Calculated properties

PBEsol+DMFT at 600 K with a fixed double counting, paramagnetic run on hexagonal Ni3In finished: E_g (DMFT, paramagnetic) = 0.0 eV, DMFT mass enhancement 1/Z = 1.78, DMFT Sommerfeld coefficient per mole of formula units = 27.1 mJ/(mol K²), largest DMFT instantaneous on-site magnetic moment (z component) = 1.00 μB, maximum single-axis long-lived local moment of the paramagnetic phase from DMFT = 0.17 μB; vs lab value: band gap 0 eV (a metal, no gap), Sommerfeld coefficient 51.6 mJ/(mol K²) (with the phonons' share taken from Ni₃Sn, at a low temperature, from the heat capacity, on a sintered polycrystal)
r²SCAN run on rhombohedral Zr2V3Co (R-3m) finished: hull distance = 12 meV per atom, cohesive energy = 5.12 eV per atom, density of states at the Fermi level = 0.60 per eV per atom, band-structure Sommerfeld coefficient γ_band = 8.52 mJ/(mol K²), density = 6.91 g/cc
r²SCAN run on rhombohedral Ca3Ni7B2 (R-3m) finished: hull distance = 0.0 meV per atom, cohesive energy = 4.58 eV per atom, density of states at the Fermi level = 0.21 per eV per atom, band-structure Sommerfeld coefficient γ_band = 6.0 mJ/(mol K²), density = 5.79 g/cc
r²SCAN run on tetragonal HfZrNi2Cu2Al2 (P-4m2) finished: hull distance = 18 meV per atom, cohesive energy = 5.06 eV per atom, density of states at the Fermi level = 0.39 per eV per atom, band-structure Sommerfeld coefficient γ_band = 7.28 mJ/(mol K²), density = 8.24 g/cc, formation energy per atom including spin-orbit coupling = -0.515 eV per atom
r²SCAN run on trigonal BiPdSbO6 (P-31c) finished: S_vib at 50 K = 16.2 J/(mol K), S_vib at 100 K = 50.4 J/(mol K), S_vib at 200 K = 120.6 J/(mol K), S_vib at 298 K = 181.8 J/(mol K), S_vib at 600 K = 315.9 J/(mol K), S_vib at 1000 K = 424.8 J/(mol K)
PBEsol+DMFT run on cubic NiIn2 (Fm-3m), (001) biaxial strain, ε = -1% finished: Sommerfeld parameter γ = 3.438 mJ/(mol K²)
PBEsol+DMFT run on orthorhombic Fe2LaO (Imma) finished: Sommerfeld parameter γ = 60.68 mJ/(mol K²)
r²SCAN run on wurtzite GaN (P6_3mc) finished: 300 K volume = 11.47 Å³/atom, density ρ at T = 300 K = 6.06 g/cc, bulk modulus K_0 in the static approximation = 197 GPa, bulk modulus B at 0 K = 192 GPa, bulk modulus B at 300 K = 191 GPa, heat capacity at constant pressure (T = 300 K) = 35.2 J/(mol K); vs lab value: volume 11.52 Å³/atom (diffraction), density 6.15 g/cm³ (298 K), bulk modulus 204 GPa (300 K), heat capacity 36.8 J/(mol K) (wurtzite, 300 K)
PBEsol+DMFT run on cubic MgRhCuSn (F-43m) finished: Sommerfeld parameter γ = 3.908 mJ/(mol K²)
r²SCAN run on Sr6PtZn2 (P21/c) finished: hull distance = 44 meV per atom, cohesive energy = 2.46 eV per atom, density of states at the Fermi level = 0.70 per eV per atom, band-structure Sommerfeld coefficient γ_band = 14.85 mJ/(mol K²), density = 3.97 g/cc, formation energy per atom including spin-orbit coupling = -0.289 eV per atom
a learned potential, harmonic, on a structure that the potential relaxed and DFT didn't run on BiGaO3 (Pmc21) finished: first phononic band gap edge ratio from a machine-learned interatomic potential (upper/lower, 1 when there is no gap) = 1, vibrational zero-point energy calculated with a machine learning force field = 60.6 meV per atom, vibrational entropy at 298 K from a machine-learning potential = 114.0 J/(mol K)
a learned potential, harmonic, on a structure that the potential relaxed and DFT didn't run on orthorhombic LiCa2NiN2 (Pmmm) finished: first phononic band gap edge ratio from a machine-learned interatomic potential (upper/lower, 1 when there is no gap) = 1.03, vibrational zero-point energy calculated with a machine learning force field = 61.3 meV per atom, vibrational entropy at 298 K from a machine-learning potential = 123.0 J/(mol K)
PBEsol+DMFT run on tetragonal Hf5Ru3 (P4/mmm) finished: Sommerfeld parameter γ = 13.152 mJ/(mol K²)
r2SCAN+rVV10 run on amorphous Sb59Se41 (remark: a learned potential made the glass) finished: phonon entropy at 300 K = 5.59 k_B per atom, phonon zero-point energy = 20.3 meV per atom
PBEsol+DMFT run on orthorhombic Co3Ni (Pmmn) finished: Sommerfeld parameter γ = 73.60 mJ/(mol K²)
r²SCAN run on tetragonal SrCu2Sb2 (P4/nmm) finished: constant-volume heat capacity at 50 K = 60.0 J/(mol K), constant-volume heat capacity at 100 K = 100.0 J/(mol K), constant-volume heat capacity at 200 K = 117.5 J/(mol K), constant-volume heat capacity at 298 K = 121.5 J/(mol K), constant-volume heat capacity at 600 K = 124.0 J/(mol K), constant-volume heat capacity at 1000 K = 124.5 J/(mol K); vs lab value: heat capacity 124 J/(mol K) (300 K, relaxation calorimetry)
r2SCAN+rVV10 run on monoclinic HgGeSe (C2/m) finished: hull distance = 131 meV per atom, cohesive energy = 2.54 eV per atom, density of states at the Fermi level = 0.11 per eV per atom, band-structure Sommerfeld coefficient γ_band = 0.75 mJ/(mol K²), density = 7.26 g/cc, formation energy per atom including spin-orbit coupling = -0.027 eV per atom
r2SCAN+rVV10 run on hexagonal ordered Sr0.5Ca0.5As (P-62m) finished: constant-volume heat capacity at 50 K = 17.2 J/(mol K), constant-volume heat capacity at 100 K = 35.2 J/(mol K), constant-volume heat capacity at 200 K = 45.4 J/(mol K), constant-volume heat capacity at 298 K = 47.8 J/(mol K), constant-volume heat capacity at 600 K = 49.4 J/(mol K), constant-volume heat capacity at 1000 K = 49.6 J/(mol K)
r2SCAN with the coupling to phonons run on cubic Nb (Im-3m) finished: γ (r2SCAN, with SOC correction if any) = 8.49 mJ/(mol K²); vs lab value: Sommerfeld coefficient 7.9 mJ/(mol K²) (low-temperature calorimetry)
r²SCAN run on orthorhombic PtCuZn (Imm2) finished: hull distance = 68 meV per atom, cohesive energy = 4.05 eV per atom, density of states at the Fermi level = 0.29 per eV per atom, band-structure Sommerfeld coefficient γ_band = 2.04 mJ/(mol K²), density = 13.33 g/cc, formation energy per atom including spin-orbit coupling = -0.345 eV per atom
r2SCAN+rVV10 run on cubic La6Ga2NF (Fm-3m) finished: hull distance = 56 meV per atom, cohesive energy = 4.92 eV per atom, density of states at the Fermi level = 0.58 per eV per atom, band-structure Sommerfeld coefficient γ_band = 13.7 mJ/(mol K²), density = 6.57 g/cc
PBEsol+DMFT run on monoclinic NbW3S4Te4 (Pm) finished: Sommerfeld parameter γ = 8.70 mJ/(mol K²)
r2SCAN+rVV10 run on monoclinic Ba5Sb2P (C2/c) finished: hull distance = 59 meV per atom, cohesive energy = 3.73 eV per atom, density of states at the Fermi level = 0.04 per eV per atom, band-structure Sommerfeld coefficient γ_band = 0.72 mJ/(mol K²), density = 4.70 g/cc, formation energy per atom including spin-orbit coupling = -1.200 eV per atom
r2SCAN+rVV10 run on triclinic RbSnSe2S (P-1) finished: constant-volume heat capacity at 50 K = 57.5 J/(mol K), constant-volume heat capacity at 100 K = 90.0 J/(mol K), constant-volume heat capacity at 200 K = 112.5 J/(mol K), constant-volume heat capacity at 298 K = 118.5 J/(mol K), constant-volume heat capacity at 600 K = 123.0 J/(mol K), constant-volume heat capacity at 1000 K = 124.0 J/(mol K)
r²SCAN run on orthorhombic Y3AlO6 (Cmc2_1) finished: S_vib at 50 K = 8 J/(mol K), S_vib at 100 K = 38 J/(mol K), S_vib at 200 K = 113 J/(mol K), S_vib at 298 K = 181 J/(mol K), S_vib at 600 K = 330 J/(mol K), S_vib at 1000 K = 452 J/(mol K)
r²SCAN run on monoclinic Cu2CdGeSe3S (Cm) finished: S_vib at 50 K = 44.8 J/(mol K), S_vib at 100 K = 115.2 J/(mol K), S_vib at 200 K = 224.0 J/(mol K), S_vib at 298 K = 296.8 J/(mol K), S_vib at 600 K = 432.0 J/(mol K), S_vib at 1000 K = 532.8 J/(mol K)
r²SCAN run on La3Pd4As4 (Immm) finished: hull distance = 35 meV per atom, cohesive energy = 4.80 eV per atom, density of states at the Fermi level = 0.35 per eV per atom, band-structure Sommerfeld coefficient γ_band = 9.2 mJ/(mol K²), density = 8.11 g/cc
r²SCAN run on monoclinic Ca3F7 (C2/m) finished: constant-volume heat capacity at 50 K = 34 J/(mol K), constant-volume heat capacity at 100 K = 109 J/(mol K), constant-volume heat capacity at 200 K = 192 J/(mol K), constant-volume heat capacity at 298 K = 220 J/(mol K), constant-volume heat capacity at 600 K = 242 J/(mol K), constant-volume heat capacity at 1000 K = 247 J/(mol K)
r²SCAN run on tetragonal CaMnSn (P4/nmm) finished: constant-volume heat capacity at 50 K = 25.8 J/(mol K), constant-volume heat capacity at 100 K = 53.4 J/(mol K), constant-volume heat capacity at 200 K = 68.4 J/(mol K), constant-volume heat capacity at 298 K = 71.7 J/(mol K), constant-volume heat capacity at 600 K = 74.1 J/(mol K), constant-volume heat capacity at 1000 K = 74.7 J/(mol K)
r²SCAN run on rhombohedral CuInS2 (R3m) finished: linear CTE α_avg (300 K) = 10.84 ×10⁻⁶ K⁻¹, basal-plane linear expansion coefficient α_⊥ at 300 K = 7.608 ×10⁻⁶ K⁻¹, α_c at 300 K = 17.32 ×10⁻⁶ K⁻¹, Grüneisen coefficient at a temperature of 300 K = 1.220, heat capacity at constant pressure (300 K) = 93.04 J/(mol K), entropy at 298.15 K = 136.20 J/(mol K)
r²SCAN run on hexagonal ScNi5 (P6/mmm) finished: hull distance = 14 meV per atom, cohesive energy = 4.81 eV per atom, density of states at the Fermi level = 0.71 per eV per atom, band-structure Sommerfeld coefficient γ_band = 10.08 mJ/(mol K²), density = 7.50 g/cc
r²SCAN run on Y2NiZn2 (C2/m) finished: hull distance = 36 meV per atom, cohesive energy = 3.56 eV per atom, density of states at the Fermi level = 0.70 per eV per atom, band-structure Sommerfeld coefficient γ_band = 8.30 mJ/(mol K²), density = 6.04 g/cc